Simulation summary

- RbNa2HSe2 (I4mm): PBE volume per atom 27.1 Å^3/atom
- perovskite-type rubidium niobate (Amm2): HSE06 E_form -2.51 eV/atom
- Ba4SbTe2F7 (P3m1): HSE06+D3 computed smallest direct gap 1.90 eV, volumetric mass density 5.36 g/cm^3
- B2 AlOs: rSCAN DOS near EF (about ±0.4 eV) 0.623 states/eV per atom
- NiSbTe (P3m1): PBE net magnetic moment μ 0.00 Bohr magnetons per atom
- Mo2CAl (P-6m2): PBEsol lowest ω_opt(Γ) (< 0 if imaginary) 184.6 1/cm, phonon-limited in-plane resistivity ρab at 300 K 18.80 micro-ohm cm, phonon-limited resistivity along the c axis at 300 K 88.20 micro-ohm cm, electron-phonon mass enhancement parameter λ 0.486, conduction-electron mean free path at 300 K 4.674 nm
- Li-Mg-Sn compound Li2MgSn (F-43m): r2SCAN volumetric mass density 3.36 g/cm^3, cohesive energy 2.43 eV/atom, density of states at the Fermi level 0.031 per eV per atom
- CoBr2, sheet, two layers, parallel, Br over Co: rev-vdW-DF2 maximum site-projected spin moment 2.423 Bohr magnetons
- CsCdI3 (Pnma): r2SCAN+rVV10 first-step mass loss due to I release 20.3 %
- calcium scandium iridium phosphide (CaScIr5P2) (P4/mmm): PBEsol volume per atom 15.2 Å^3/atom
- orthorhombic caesium tin bromide (Pnma): GLLB-SC band gap calculated with the GLLB-SC functional 1.44 eV
- potassium copper oxide (KCuO) (Cmcm): PBE volumetric mass density 2.94 g/cm^3, E_compound − E_competing phases 8 meV/atom, cohesive energy 3.48 eV/atom [experiment: KCuO (KAgO type, I-4m2): density 3.32 g/cm³ (X-ray density)]
- HfSiC2 (P-4m2): LAK lowest ω_opt(Γ) (< 0 if imaginary) 232.9 1/cm
- silicon(IV) sulfide (R3): HSE06+D3 volume per atom 23.1 Å^3/atom [experiment: SiS2 (I-42d): volume 21.34 Å³/atom (diffraction)]
- lanthanum zinc oxide (La2ZnO4) (Cmce): a learned potential, on a structure that the potential relaxed and DFT didn't V_MLIP (MLIP-relaxed geometry, not DFT-relaxed) 13.87 Å^3/atom, MLIP formation energy (MLIP-relaxed structure, no DFT relaxation) -3.137 eV/atom, ML-potential decomposition energy (negative if stable, structure relaxed by the potential and not by DFT) 56 meV/atom
- neptunium(V) fluoride (I4/m): r2SCAN average sound velocity vm 1.29 km/s, maximum speed of sound in any direction 6.10 km/s, minimum sound velocity over all directions 0.87 km/s, polycrystalline specific acoustic impedance ρv_L 15.0 MRayl, minimum lattice thermal conductivity at 300 K (Cahill model) 0.49 W/m-K
- niobium manganese silicide (Nb2Mn3Si) (P63/mmc), j: 0.52, double counting: fixed, kelvin: 600: PBEsol+DMFT at 600 K with J = 0.52 eV and a fixed double counting, paramagnetic DMFT gap in the paramagnetic phase 0.0 eV, correlation-induced mass enhancement calculated with DMFT 1.6, electronic specific heat coefficient γ per formula unit from dynamical mean-field theory 44.5 mJ/(mol K²), largest long-time local moment (z component, paramagnetic DMFT) 0.6 Bohr magnetons, maximum instantaneous local moment along a single axis (DMFT) 1.94 Bohr magnetons
- indium(II) telluride (R3m), ultrathin sheet, 2-layer-thick film: vdW-DF cleavage energy Ecl 0.22 J/m^2
- iron gallium sulfide (Fe2Ga3S7) (P1): r2SCAN+rVV10 volumetric mass density 3.62 g/cm^3, cohesive energy 4.05 eV/atom
- LiPO3 (Ama2): r2SCAN+rVV10 E_form -2.46 eV/atom [experiment: LiPO3 (monoclinic, P2/c): formation enthalpy -1254.8 kJ/mol (298 K)]
- gadolinium copper phosphide (Gd2Cu6P5) (I4/mmm): r2SCAN E_form -0.59 eV/atom
- CuHgSeI (Pna21): r2SCAN+rVV10, averaged at 300 K avg. mh* 1.20 m_0
- Be-Cu-Cd compound Be4CuCd (F-43m), neutral Cu antisite on the Be site, 24-atom host supercell: PBE DOS near EF (about ±0.4 eV) 0.138 states/eV per atom
- tantalum vanadium nitride (TaVN2) (P-6m2): PBEsol (remark: doubtful) DOS near EF (about ±0.2 eV) 0.088 states/eV per atom
- HfTi3Si4 (Pm), As substituting for Si (site 7 of 8), 12.5% As: r2SCAN+rVV10 DOS near EF (about ±0.4 eV) 0.369 states/eV per atom
- BaV2O6H (P1): r2SCAN+U volume per atom 14.3 Å^3/atom
- yttrium nickel nitride (YNiN) (P42/mmc): PBEsol direction-averaged CLTE (PBEsol, full QHA, T = 300 K) 7.6 ppm/°C, degree of compensation of positive thermal expansion by NTE modes at T = 300 K, calculated with PBEsol 3 %
- Cu2Al3 (P-3m1): r2SCAN+rVV10 net magnetic moment μ 0.00 Bohr magnetons per atom
- Cs3GaWO6 (P-1): r2SCAN volumetric mass density 4.68 g/cm^3, E_compound − E_competing phases 48 meV/atom, cohesive energy 4.91 eV/atom
- Th3CoNi2In3 (P-62m), no spin: r2SCAN volumetric mass density 10.51 g/cm^3, cohesive energy 4.77 eV/atom, density of states at the Fermi level 0.75 per eV per atom
- silver monoiodide (R3m): r2SCAN computed electronic band gap 1.44 eV [experiment: AgI (phase not stated): band gap 2.8 eV (direct)]
- In3Ag3Te4I4 (P-4): r2SCAN+rVV10 volume per atom 36.3 Å^3/atom